DFT results

According to r²SCAN+D3(BJ), S$_3$Sb$_4$Se$_2$Te in P3m1 (uniaxially strained by +0.75% along [1$\bar{1}$00]) has a computed E$_g$^dir of 0.552 eV. According to HSE06 hybrid DFT, As$_4$Cd$_4$CsK$_2$Rb in C2/m (uniaxially strained by -1.2% along [001]) has a computed E$_g$^dir of 0.474 eV. At the RS-DDH level, RbH (rubidium hydride) in P6$_3$/mmc (keeping the CsH lattice) shows a computed E$_g$^dir of 5.410 eV. As measured, unstrained RbH (Fm-3m) has an optical gap of 4.91 eV (at an unstated temperature, by optical transmission). At the HSE06 hybrid DFT level, As$_4$HgIn$_4$Se in R3m ([0001], [1$\bar{1}$00] shear strain component = +2.25%) shows a computed E$_g$^dir of 0.251 eV. According to HSE06 hybrid DFT, Al$_6$As$_5$Sb in P3m1 ((0001)-plane biaxial strain: -3%) has a computed E$_g$^dir of 1.502 eV. At the PBE0-1/3 level, Mg2AuInS4 in I-42m (+1% biaxial strain in the (001) plane) shows a computed E$_g$^dir of 3.441 eV. According to PBE0, Mg$_5$PbS$_4$Se$_2$ in P3m1 has a computed E$_g$^dir of 3.107 eV. At the r2SCAN meta-GGA level, the (010) surface of CuGeNO in Pmc21 (6.7 Å film) shows a computed E$_g$^dir of 1.204 eV.